[PET-OMAD-S (machine-learned potential)] GaB3N4 [Cm]: E_form = -0.86 eV per atom
[r2SCAN meta-GGA] Ti3Rh2Au [P4/mmm]: E_form = -0.67 eV per atom
[DFT (PBEsol)] Fr8HfZrTe8 [Amm2]: E_form = -0.96 eV per atom
[r2SCAN meta-GGA] Cs2CeGe3O9 [P63/m]: E_form = -2.29 eV per atom
[r2SCAN meta-GGA] Mg2GaPN4 [Pmn21]: E_form = -0.97 eV per atom
[r2SCAN+U] Mn2FeSnO6 [P1]: E_form = -1.88 eV per atom
[optB86b-vdW] As2TeSeS [P21/c]: E_form = -0.09 eV per atom
[DFT (PBEsol)] Ta6W5Ru [Immm]: E_form = -0.17 eV per atom
[DFT-LDA] Cr2P [Fm-3m] (remark: doubtful: it includes the strain energy of another functional's geometry): E_form = -0.02 eV per atom
[r2SCAN meta-GGA] AgZnF3 [R-3c]: E_form = -2.03 eV per atom
[r2SCAN meta-GGA] Ba2PdZn7 [P-4m2]: E_form = -0.27 eV per atom
[HSE06+D3(BJ)] Ti4SnGeAs2Te4 [I-42m]: E_form = -0.72 eV per atom
[r2SCAN meta-GGA] Sc2Pd3ZnSi4 [P-4m2]: E_form = -0.72 eV per atom
[r2SCAN meta-GGA] TaNi2Cu [Pmmm]: E_form = -0.11 eV per atom
[r2SCAN meta-GGA] Ag2SiS3 [Cmc21]: E_form = -0.46 eV per atom
[r2SCAN+rVV10] InAl3As4 [P-43m]: E_form = -0.54 eV per atom
[r2SCAN+rVV10] TlSrTeBr [R3m]: E_form = -1.50 eV per atom
[r2SCAN+rVV10] MnNi2Ga [P4/mmm] (remark: doubtful: it includes the strain energy of another functional's geometry): E_form = -0.39 eV per atom; vs observed: MnNi2Ga (Fm-3m): formation enthalpy -119 kJ/mol (by high-temperature direct reaction calorimetry)
[r2SCAN+rVV10] Mg3AgSb3 [P3m1]: E_form = -0.32 eV per atom
[r2SCAN meta-GGA] BaSi2B2O8 [P-3]: E_form = -2.98 eV per atom
[DFT-LDA] TaNiAs [P-62m] (remark: doubtful: it includes the strain energy of another functional's geometry): E_form = -0.42 eV per atom
[r2SCAN meta-GGA] Y2Co3Ru [P63/mmc]: E_form = -0.15 eV per atom
[r2SCAN meta-GGA] SrMg4Ir [Pmma]: E_form = -0.26 eV per atom
[r2SCAN meta-GGA] Nb36Ga17SiC18 [P-6m2]: E_form = -0.60 eV per atom